First-principles data

1. Zr$_{2}$NbMo$_{3}$N$_{6}$ (space group No. 149), Sn$_{Zr}$ defect (site 1 of 2), 1 in every 6 substituted: r2SCAN lattice parameter a 5.114 Å, c-axis lattice parameter 5.833 Å, average distance from the dopant site to its 6 nearest neighbors 2.504 Å, relative change in volume per atom 1.232 %
2. Hf$_{2}$Ge (space group No. 140): r2SCAN lattice parameter a 6.596 Å, c-axis lattice parameter 5.294 Å, mass per unit volume 12.39 g cm⁻³, mean nearest-neighbour distance 2.764 Å, shortest Ge–X distance (X in the first shell) 2.647 Å, maximum distance from Ge to its first-shell neighbors 2.823 Å [measured: a = 6.595 Å (polycrystal, powder X-ray diffraction)]